Simulation summary

compound	space group	case	functional	remark	result	expt.
CsRb$_{2}$LaI$_{6}$	R3, No. 146	-	PBEsol	-	enthalpy of formation -1.69 eV atom⁻¹	-
Ca$_{4}$SbPO	I4mm, No. 107	-	r2SCAN	-	peak electromechanical coupling k² of the shear thickness mode 1.7 %; maximum e$_{31}$,f of a clamped film 0.30 C m⁻²; energy harvesting figure of merit in the optimum orientation 0.5 GPa	-
Cs$_{3}$RhF$_{7}$	P4/mbm, No. 127	-	r2SCAN	-	total magnetic moment per atom 0.09 Bohr magnetons per atom	-
Chevrel-phase Mo$_{3}$Te$_{4}$	-	-	r2SCANh	-	computed maximum gap around the Fermi energy 0.969 eV	band gap = 0 eV (hR15, a metal, no gap)
ilmenite-type zinc metastannate	-	-	HSE06	-	computed direct band gap 3.48 eV	optical gap = 3.7 eV (at an unstated temperature, by optical absorption)
MgSe	R3m	-	PBEsol	-	bulk modulus B 48 GPa	MgSe (Fm-3m): bulk modulus = 62.8 GPa (powder, energy-dispersive X-ray diffraction under pressure)
YSi	Pnma	-	r2SCAN	-	G-modulus 71.1 GPa; E-modulus 170 GPa; Poisson ratio 0.20; theoretical density 4.47 g/cm3; bulk modulus under hydrostatic loading 93.4 GPa; universal elastic anisotropy index 0.18	YSi (Cmcm): density = 4.53 g/cm³ (X-ray)
Co$_{3}$Pt	Cmmm, No. 65	-	r2SCAN	-	Co 3d contribution to N(E$_{F}$) in states per eV per Co atom 0.74; Pt 5d contribution to N(E$_{F}$) in states per eV per Pt atom 0.30	-
CeGeNa2Se4	P2/m	-	r2SCAN with spin–orbit coupling	-	r²SCAN energy gap with spin-orbit interaction 0.31 eV	-
KC$_{3}$O$_{4}$N$_{3}$	C2/m, No. 12	valence-band holes	HSE06 with spin–orbit coupling	-	peak thermoelectric power factor per relaxation time at 300 K 4.4 ×10¹⁰ W/(m K² s); peak thermoelectric power factor per relaxation time at 600 K 11 ×10¹⁰ W/(m K² s); peak thermoelectric power factor per relaxation time at 900 K 16 ×10¹⁰ W/(m K² s)	-
Sr$_{4}$Pt$_{3}$Cu	Pmm2, No. 25	-	r2SCAN	-	computed E$_{gap}$ 0.00 eV	-
DyRuB$_{2}$	Pnma, No. 62	-	r2SCAN	-	Drude plasma energy ħΩ_p 2.24 eV; v$_{F}$,rms 1.91 ×10⁵ m/s; product of resistivity and mean free path 20.7 ×10⁻¹⁶ Ω m²; lowest Drude plasma frequency 2.16 eV; ħω_p (max) 2.34 eV; figure of merit ρλ along the optimal transport axis 19.7 ×10⁻¹⁶ Ω m²	-
Ti4HgCdN2	P-6m2	-	r2SCAN	-	reflectance at 450 nm 49 %; reflectance at 550 nm 53 %; reflectance at 633 nm 53 %; reflectance at 650 nm 54 %	-
Fe$_{3}$Ni$_{2}$	Pmna, No. 53	-	r2SCAN with spin–orbit coupling	-	magnetocrystalline anisotropy constant 0.29 MJ/m³; magnetocrystalline energy 0.021 meV per magnetic atom; magnetic anisotropy field H$_{K}$ 0.37 T; magnetic hardness parameter √(K/(μ₀M_s²)) 0.30; theoretical (BH)_max 475 kJ/m³; magnetization due to electron spin 1.99 T	Fe0.6Ni0.4 (alloy, L1_0, P4/mmm): saturation magnetisation = 1.847 T (film); Ni0.4Fe0.6 (alloy, Fm-3m): magnetic anisotropy constant = 0.001 MJ/m³ (single crystal, 298 K, nominal composition)
CaTiF$_{6}$ (calcium hexafluorotitanate)	C2/m, No. 12	(100) surface, 12.3 Å thick film	SevenNet-l3i5 (machine-learned potential)	-	surface energy σ 0.32 J/m2	-
C$_{8}$H$_{8}$Cl$_{2}$CoN$_{2}$S$_{2}$	C2/c, No. 15	-	r2SCAN+rVV10	-	bulk modulus B 19 GPa	-
PbTe$_{3}$	Im$\bar{3}$m, No. 229	-	r2SCAN+rVV10	-	unscreened Drude ħω_p 7.33 eV; lowest plasmon frequency 5.68 eV; fraction of incident sunlight absorbed by an opaque specimen 29 %; visible transmittance T$_{vis}$ at a film thickness of 10 nm 11 %; ⟨ε$_{2}$^inter⟩ (800–2500 nm) 4.8	-
Eu2W3O12	C2/c	-	r2SCAN	-	enthalpy of formation -2.65 eV atom⁻¹	-
Rb$_{3}$KCu$_{2}$F$_{9}$	P$\bar{3}$m1, No. 164	-	r2SCAN	-	principal component of the electric field gradient at the potassium site -2.55 ×10²¹ V/m²; quadrupole asymmetry parameter for potassium 0.24; K quadrupolar coupling constant C$_{Q}$ (absolute value) 3.72 MHz; highest K NQR frequency 1.88 MHz; principal component of the electric field gradient at the copper site -13.5 ×10²¹ V/m²; quadrupole asymmetry parameter for copper 0.04	-
Cu3AuSn4Sb4	P-43m	-	AM05	-	volume 23.3 Å3/atom	-
TiRh	P4/mmm	-	LDA	-	volume 14.1 Å3/atom	volume = 14.60 Å³/atom (diffraction)
Ni$_{6}$CuAl$_{5}$	Immm, No. 71	-	r2SCAN	-	ratio of absorption cross-section to particle volume for a small sphere suspended in water at wavelengths of 400 to 700 nm 24 μm²/μm³; ratio of absorption cross-section to particle volume for a small sphere suspended in water at wavelengths of 700 to 1350 nm 7.8 μm²/μm³	-
Sr3CaIr2O9	P21/c	-	r2SCAN	-	bulk modulus B 146 GPa	-
Mg$_{3}$Au$_{8}$	C2/m, No. 12	-	r2SCAN	-	G-modulus 34.6 GPa; E-modulus 95.0 GPa; Poisson ratio 0.37; theoretical density 14.4 g/cm3; bulk modulus under hydrostatic loading 123 GPa; universal elastic anisotropy index 0.62	-
HgMoN2	P63mc	-	r2SCAN+rVV10	-	theoretical density 10.92 g/cm3; energy relative to competing phases 340 meV per atom; atomization energy per atom 4.12 eV atom⁻¹; N(E$_{F}$) 0.16 per eV per atom	-
TlGdTe2	R-3m	at 300 K	r2SCAN+rVV10	-	phonon thermal conductivity 1.3 W m-1 K-1; lattice thermal conductivity without isotope scattering 1.3 W m-1 K-1; lattice contribution to the thermal conductivity with 100 nm grains 0.99 W m-1 K-1; phonon thermal diffusivity 1.1 mm²/s; C$_{V}$/V 1.18 MJ/(m³ K); heat-capacity-weighted phonon–phonon linewidth in per cent of frequency 3.2	thermal conductivity = 0.3 W/(m K) (α-NaFeO2 type, lattice part)
MgZn5GeO8	Immm	-	PBEsol	-	theoretical density 5.982 g/cm3; average nearest-neighbor distance ⟨d$_{NN}$⟩ 2.024 Å; a-axis length 6.007 Å; unit cell dimension b 6.008 Å; lattice parameter c 8.488 Å; mean separation ⟨d⟩ between magnesium and its 6 closest neighbors 2.116 Å	-
amorphous WO3	-	interstitial F	HSE06	this method failed its lab check; a learned potential made the glass	σ[ε(0/-1)] over sites, level referenced to the VBM 0.24 eV	-
ordered Mg$_{0.2}$Hg$_{0.8}$S	P3m1, No. 156	-2% [1$\bar{1}$00] uniaxial strain	MACE-MPA-0 (machine-learned potential)	-	volume 26.1 Å3/atom	-
Sc$_{2}$AgIn$_{3}$	Pmm2, No. 25	-	r2SCAN	-	unscreened Drude ħω_p 3.91 eV; lowest of the three principal unscreened plasma energies 3.38 eV; lowest plasmon frequency 12.30 eV; fraction of incident sunlight absorbed by an opaque specimen 44 %; visible transmittance T$_{vis}$ at a film thickness of 10 nm 25 %; hyperbolic window width 0.00 eV	-
NbNiPt$_{5}$	P4/mmm, No. 123	-	r2SCAN	-	mean atoms-in-molecules (AIM) basin volume for Nb 11.3 Å³; mean atoms-in-molecules (AIM) basin volume for Ni 9.8 Å³; mean atoms-in-molecules (AIM) basin volume for Pt 17.5 Å³	-
CsRbLi$_{2}$Mo$_{2}$O$_{8}$	P3, No. 143	-	HSE06	-	computed E$_{gap}$ 6.22 eV	-